DFT results

Task: estimate the HSE06 result for Bi vacancy in Bi2WO4(TeO3)2 (C2/c) (remark: further charges may be stable).
Answer: (2+/1+) level's depth below the conduction band minimum 3.13 eV, (1+/1-) level's depth below the conduction band minimum 2.99 eV, (1-/3-) level relative to the valence band maximum 1.12 eV and (1-/3-) level's depth below the conduction band minimum 2.79 eV

Task: estimate the r2SCAN+rVV10 result for Tc$_6$Cs$_4$S$_{13}$ (C2/c).
Answer: number of electrons in occupied 5p states per Cs atom 6.0, Cs 5p-band center vs. VBM (occupied states) -8.56 eV, number of electrons in occupied 4d states per Tc atom 5.7, Tc 4d-band center vs. VBM (occupied states) -3.41 eV, number of electrons in occupied 3p states per S atom 4.5 and S 3p-band center vs. VBM (occupied states) -3.24 eV

Q: What does r2SCAN give for AgPdF4 (C2/m) (at 300 K)?
A: The upper cut-off frequency enclosing 50% of the integrated spectral thermal conductivity κ(ω) is 50 cm-1 and the upper cut-off frequency enclosing 90% of the integrated spectral thermal conductivity κ(ω) is 202 cm-1.

Task: estimate the r2SCAN result for Zr$_4$CN$_3$(210) surface (Pm-3m) (terminated by ZrC (out of Zr$_2$CN), with Zr$_2$N$_2$ beneath).
Answer: E$_{vac}$ − E$_F$ 2.92 eV

Task: estimate the r2SCAN+rVV10 result for Sn$_3$Ca$_5$Br$_{16}$ (Cm).
Answer: number of electrons in occupied 5s states per Sn atom 2.0, Sn 5s-band center vs. VBM (occupied states) -4.85 eV, number of electrons in occupied 5p states per Sn atom 1.4, number of electrons in occupied 4p states per Br atom 5.6 and Br 4p-band center vs. VBM (occupied states) -2.29 eV

Task: estimate the Boltzmann equation in r2SCAN+rVV10 result for Y$_2$CTe (P6$_3$/mmc) (remark: without scattering by electrons; metallic, and in good metals electrons carry most of the heat; the lattice part leaves out scattering by electrons, so may be too high).
Answer: ratio of maximum to minimum directional lattice thermal conductivity at 300 K from the Boltzmann transport equation with the r2SCAN functional 1.12, worst-direction phonon thermal conductivity k$_{ph}$ at 300 K (Boltzmann transport, r2SCAN) 6.00 W m-1 K-1 and mean phonon thermal conductivity κ$_{ph}$ at 300 K calculated using r2SCAN with van der Waals corrections 6.23 W m-1 K-1

Task: estimate the r2SCAN result for AgSc$_2$Y (P4mm).
Answer: hyperbolic window width 0.00 eV and average interband ε₂ between 800 and 2500 nm 30

Q: What does r2SCAN give for Fe$_7$Zr$_4$Si$_6$ (Im-3m)?
A: The calculated band gap is 0.00 eV.

Task: estimate the r2SCAN + SOC result for holes in AgAlSnTe4 (I-4) (remark: The undoped crystal's own electrons and holes change the coefficient by 10 μV/K or more up to 10¹⁹ per cm³ at 900 K, and the second set's often at heavier doping and lower temperature too. Those values hang on the gap, and on giving electrons and holes the same relaxation time. r2SCAN usually makes a gap too narrow. HSE06 gives these bands a gap of 0.96 eV).
Answer: maximum power factor divided by relaxation time at 300 K 7.5 ×10¹⁰ W/(m K² s), maximum power factor divided by relaxation time at 600 K 22 ×10¹⁰ W/(m K² s) and maximum power factor divided by relaxation time at 900 K 35 ×10¹⁰ W/(m K² s)

Q: What does AM05 give for B4N2PAs (R3m)?
A: The DOS near E$_F$ (about ±0.2 eV) is 0.028 states/eV per atom.

Q: What does r2SCAN+rVV10 give for a-Ta-Ti-Bi-O (cation ratio Ta:Ti:Bi = 50:32:18) (remark: a learned potential made the glass)?
A: The ε$_∞$ is 4.94 and the zero-frequency dielectric constant is 26.0.

Q: What does HSE06 + SOC give for n-type carriers in Ga$_2$Te$_5$ (Cmc2$_1$)?
A: The maximum power factor divided by relaxation time at 300 K is 15 ×10¹⁰ W/(m K² s), the maximum power factor divided by relaxation time at 600 K is 26 ×10¹⁰ W/(m K² s) and the maximum power factor divided by relaxation time at 900 K is 34 ×10¹⁰ W/(m K² s).

Task: estimate the r2SCAN result for ZnCu$_2$La$_2$ (Cmmm).
Answer: partial DOS of La 5d states at E$_F$ per eV and La atom 1.20, partial DOS of La 4f states at E$_F$ per eV and La atom 0.14, partial DOS of Cu 3d states at E$_F$ per eV and Cu atom 0.074 and partial DOS of Zn 3d states at E$_F$ per eV and Zn atom 0.017

Task: estimate the r2SCAN+rVV10 result for BiSeI (Pnma) (at T = 300 K).
Answer: lattice thermal conductivity 1.0 W m-1 K-1, lattice thermal conductivity κ$_l$ in the absence of isotopic disorder 1.0 W m-1 K-1, lattice thermal conductivity at a crystallite size of 100 nm 0.82 W m-1 K-1, lattice thermal diffusivity α$_L$ 0.81 mm²/s, constant-volume volumetric heat capacity ρc_v 1.23 MJ/(m³ K) and heat-capacity-weighted anharmonic linewidth (% of frequency) 2.4

Task: estimate the r2SCAN+rVV10 result for Pt$_5$PdBa$_{12}$ (C2/m).
Answer: ρλ product along the least favorable axis 43.8 ×10⁻¹⁶ Ω m²

Task: estimate the SevenNet-0 (machine-learned potential) result for NaMgBN2 (I-4m2).
Answer: lowest zone-center optical phonon frequency (negative if imaginary) 157.2 cm-1

Task: estimate the r2SCAN result for NiRh2Ir3 (C2/c).
Answer: DOS at the Fermi level 1.16 per eV per atom

Task: estimate the r2SCAN result for Pb$_2$BO$_3$F (P6$_3$/m) (at T = 300 K).
Answer: grain-interior phonon thermal conductivity parallel to a at 100 nm grain size 0.83 W m-1 K-1, lattice contribution to the thermal conductivity along b within one grain of size 100 nm 0.83 W m-1 K-1 and lattice thermal conductivity along the c axis within a single 100 nm grain 0.53 W m-1 K-1

Task: estimate the MACE-MPA-0 (machine-learned potential) result for L12 Pt$_3$Hf.
Answer: mean atomic volume 16.3 Å^3/atom
When Pt3Hf (P63/mmc) is measured, the volume is 15.83 Å³/atom (diffraction).

Q: What does a dielectric-dependent hybrid + SOC give for β-Ga2O3/β-In0.25Ga1.75O3 on β-AlIn0.5Ga0.5O3(010) (remark: this method failed a lab check: barrier for holes)?
A: The valence band discontinuity ΔE$_v$ (positive if higher in β-Ga$_2$O$_3$) is 0.0462 eV.

Task: estimate the MS1 result for Co2SbAsS2 (P21).
Answer: directional harmonic mean hole mass ⟨1/m$_h$*⟩⁻¹ 0.443 mₑ and ΔH$_{mix}$ relative to CoAsS (Pca21) and CoSbS (Pca21) 22.68 meV atom⁻¹

Task: estimate the r2SCAN+rVV10 result for Ca$_2$TeI$_2$ (R-3m).
Answer: number of electrons in occupied 5s states per Te atom 1.8, Te 5s-band center vs. VBM (occupied states) -9.70 eV, number of electrons in occupied 5p states per Te atom 5.4, Te 5p-band center vs. VBM (occupied states) -1.22 eV, number of electrons in occupied 5p states per I atom 5.7 and I 5p-band center vs. VBM (occupied states) -1.78 eV

Task: estimate the HSE06 + SOC result for GaIrLi$_2$ (F-43m).
Answer: Seebeck coefficient α at 300 K without doping -3 μV K⁻¹, Seebeck coefficient α at 600 K without doping -7 μV K⁻¹ and Seebeck coefficient α at 900 K without doping -10 μV K⁻¹

Task: estimate the r2SCAN result for amorphous Mo67Si33 (remark: a learned potential made the glass; some cells are partly ordered; this method failed its lab check).
Answer: thermal conductivity κ at 100 K 2.03 W m-1 K-1, thermal conductivity κ at 150 K 2.89 W m-1 K-1, thermal conductivity κ at 200 K 3.70 W m-1 K-1, thermal conductivity κ at 250 K 4.50 W m-1 K-1, thermal conductivity κ at 400 K 6.88 W m-1 K-1 and thermal conductivity κ at 500 K 8.47 W m-1 K-1